First-principles data

Q: What does r2SCAN give for C14 YMg2 [P63/mmc]?
A: The Y RMS displacement per axis at 0 K is 0.047 Å and the Mg RMS displacement per axis at 0 K is 0.063 Å.

Task: estimate the r2SCAN+rVV10 result for Bi2Sn4Se7 [C2/m].
Answer: Bi 6s partial density of states at the Fermi level per eV per Bi atom 0.002, Bi 6p partial density of states at the Fermi level per eV per Bi atom 0.12, Sn 5s partial density of states at the Fermi level per eV per Sn atom 0.030, Sn 5p partial density of states at the Fermi level per eV per Sn atom 0.024 and Se 4p partial density of states at the Fermi level per eV per Se atom 0.036

Q: What does r2SCAN give for Y3SeS2 [P-3m1]?
A: The nearest-neighbour Y–S distance is 2.75 Å and the nearest-neighbour Y–Se distance is 2.89 Å.

Q: What does r2SCAN with HSE06 band edges give for a Li interstitial defect in Bi2O2(SeO4) [Ccce] (Δμ from equilibrium with the host's decomposition products) (remark: further charges may be stable)?
A: The formation energy with the Fermi level at midgap is 1.63 eV.

Q: What does the study of doping limits (r2SCAN, against HSE06's band edges) give for AgCuCdSiTe4 [I-4]?
A: The upper limit of the Fermi level under n-type doping, measured down from the CBM is 0.70 eV and the p-type doping limit relative to the valence band maximum is 0.00 eV.

Q: What does r2SCAN shifted to the HSE06 gap give for Pr2(HPO3)3·H2O [P21/c] (remark: 4f levels left out)?
A: The threshold energy for direct absorption of 1 per micrometer is 7.48 eV, the theoretical absorption onset relative to the band gap is 0.05 eV, the threshold energy for direct absorption of 10 per micrometer is 7.95 eV, the α_direct at λ = 589 nm is 0.00 per μm and the ideal solar cell efficiency for a 0.5 μm thick absorber with direct absorption only is 0.0 %.

Task: estimate the r2SCAN with HSE06 band edges result for a substitutional N impurity at the O site in A-type yttrium oxide [P-3m1] (on the 1a site, fractional coordinates 0, 0, 0).
Answer: E_ZPL (electron capture, initial charge 0) 3.68 eV

Task: estimate the r2SCAN+SOC result for free holes in potassium hexacyanoplatinate(IV) (K2Pt(CN)6) [P-31m] (remark: The holes are so heavy that they may hop rather than move in bands, which the calculation assumes).
Answer: (S²σ/τ)_max at T = 300 K 2.0 ×10¹⁰ W/(m K² s), (S²σ/τ)_max at T = 600 K 1.2 ×10¹⁰ W/(m K² s) and (S²σ/τ)_max at T = 900 K 1.1 ×10¹⁰ W/(m K² s)

Q: What does r2SCAN+U give for Mn2FeNbO6 [R3]?
A: The spontaneous electric polarisation (Ps) is 83.1 μC/cm2, the upper bound on the polarization switching barrier is 30.0 meV/atom, the polar well depth ΔE per atom (upper bound) is 30.0 meV/atom, the upper limit on the intrinsic ferroelectric switching field Esw is 13.5 MV/cm and the energy of the nonpolar reference structure relative to the polar phase is 30.0 meV/atom.

Task: estimate the r2SCAN+rVV10 result for Fm-3m Ir(111) on P6/mmm SrPd5(0001).
Answer: work of interfacial separation 4.12 J/m^2, minimum interfacial distance 2.69 Å and work function of Ir minus that of SrPd5 0.544 eV

Q: What does r2SCAN give for SrMg [C2/m]?
A: The volume-normalized absorption cross section of a small nanosphere in water (400–700 nm) is 37 μm²/μm³ and the volume-normalized absorption cross section of a small nanosphere in water (700–1350 nm) is 5.8 μm²/μm³.

Q: What does r2SCAN+rVV10 give for Ga7AlSb8 [F-43m]?
A: The bulk modulus B0 is 56 GPa.

Q: What does r2SCAN+rVV10 give for BaCaZnBi2 [Cmc21] (T/K = 300)?
A: The phonon frequency below which 50% of the heat is carried for a grain size of 100 nm is 44 cm⁻¹ and the phonon frequency below which 90% of the heat is carried for a grain size of 100 nm is 108 cm⁻¹.

Q: What does r2SCAN+rVV10 give for HgSb2 [P-3m1]?
A: The E_f is 0.04 eV/atom.

Task: estimate the r2SCAN result for Hf4Ni3As8 [P-4m2].
Answer: 5d-projected electron count per Hf site in the occupied bands 3.1, Hf 5d-band center vs. EF (occupied states) -3.51 eV, 3d-projected electron count per Ni site in the occupied bands 8.9, Ni 3d-band center vs. EF (occupied states) -2.20 eV, 4s-projected electron count per As site in the occupied bands 1.6 and As 4s-band center vs. EF (occupied states) -11.81 eV

Task: estimate the HSE06+SOC result for conduction electrons in Ca3MgO4 [Cmmm].
Answer: (S²σ/τ)_max at T = 300 K 8.5 ×10¹⁰ W/(m K² s), (S²σ/τ)_max at T = 600 K 30 ×10¹⁰ W/(m K² s) and (S²σ/τ)_max at T = 900 K 60 ×10¹⁰ W/(m K² s)

Q: What does HSE06 give for Ca2Rh3As [R-3m]?
A: The E_f is -0.82 eV/atom.

Task: estimate the HSE06+D3(BJ) result for Sn3Pt2S8Se2 [P3m1] (under uniaxial strain of -1% in the [11-20] direction).
Answer: theoretical VBM–CBM gap 0.94 eV

Q: What does r2SCAN give for Rh6Zn5Sb [Immm]?
A: The interband ε2 averaged over 800–2500 nm is 19.

Task: estimate the r2SCAN+rVV10 result for AgAsSe [Pnma].
Answer: Se 4p-band center vs. EF (occupied states) -3.47 eV

Task: estimate the r2SCAN result for La3PtCu [C2/m].
Answer: total ms (with SOC) 0.53 μB per formula unit

Q: What does r2SCAN+rVV10 give for Y8GeBi3Te4 [R-3m]?
A: The wavelength of the reflectance dip is 440 nm and the dip reflectivity R_dip is 32 %.

Task: estimate the r2SCAN+rVV10 result for copper germanate (CuGeO3) [C2/m].
Answer: energy above the convex hull 93 meV/atom, cohesive energy per atom 4.72 eV/atom and mass density 5.46 g/cm^3
Measurements on CuGeO3 (Pmma) find a density of 5.11 g/cm³.

Task: estimate the r2SCAN+U result for cubic double perovskite Sr2NiIrO6.
Answer: mass density 7.11 g/cm^3

Task: estimate the r2SCAN result for Gd2Mn3Cu9P7 [P-6].
Answer: color coordinate L* 76, redness (a*) 0.00, b* 3 and chroma C* 3

Q: What does r2SCAN give for YMg9Zn3 [C2/m]?
A: The volume-normalized absorption cross section of a small nanosphere in water (400–700 nm) is 9.5 μm²/μm³ and the volume-normalized absorption cross section of a small nanosphere in water (700–1350 nm) is 2.6 μm²/μm³.

Q: What does r2SCAN+rVV10 give for Sr4Pt3Bi8 [P-4m2]?
A: The real part of the dielectric function at 633 nm is -8.4 and the imaginary part of the dielectric function at 633 nm is 6.3.

Q: What does r2SCAN+SOC give for free holes in tetragonal ruthenium sesquisilicide [P-4c2] (remark: The undoped crystal's own electrons and holes change the coefficient by 10 μV/K or more up to 10¹⁸ per cm³ at 600 K and up to 10¹⁹ at 900 K, and the second set's often at heavier doping and lower temperature too. Those values hang on the gap, and on giving electrons and holes the same relaxation time. HSE06 gives these bands a gap of 0.87 eV)?
A: The thermopower S with 1e+18 carriers/cm³ at 900 K is 159 μV/K, the thermopower S with 1e+19 carriers/cm³ at 900 K is 302 μV/K, the thermopower S with 1e+20 carriers/cm³ at 900 K is 219 μV/K and the thermopower S with 1e+21 carriers/cm³ at 900 K is 103 μV/K.

Task: estimate the HSE06 result for Cu3Pt2GaIr6S16 [I-42m].
Answer: magnetic moment 0.00 μB per atom

Q: What does r2SCAN give for Hf2SnP [R3m]?
A: The average Bader charge of Hf is 1.45 e, the average Bader charge of Sn is -0.98 e and the average Bader charge of P is -1.92 e.

Q: What does LDA give for lithium peroxide (LiO) [P42/mnm] (under 3 GPa) (remark: without LO-TO splitting)?
A: The maximum zone-center phonon frequency (no LO-TO splitting) is 909 cm⁻¹.
In the lab, LiO (P63/mmc) at ambient pressure shows a highest zone-centre phonon of 790 cm⁻¹ (powder, Raman).

Q: What does PBEsol give for Ni2AgCu3 [P4/mmm]?
A: The average volume per atom is 11.9 Å³/atom.